rock-salt tin telluride in Fm-3m, No. 225 was studied in DFT-PBE, where its Hill-averaged shear modulus GH equals 27.73 GPa, its Young's modulus (Voigt–Reuss–Hill average) equals 68.09 GPa, its stiffness matrix element C11 equals 116.9 GPa, its stiffness matrix element C12 equals 4.02 GPa, its stiffness matrix element C44 equals 16.49 GPa and its highest Gamma-point phonon wavenumber of the calculated cell equals 71.85 cm⁻¹. Experiment gives it a shear modulus of 20.8 GPa (isotropic average of measured elastic constants), a Young's modulus of 51.2 GPa (ultrasonic pulse echo), a C11 of 109.3 GPa (cubic, 293 K), a C12 of 2.1 GPa (298 K) and a C44 of 11.72 GPa (298 K).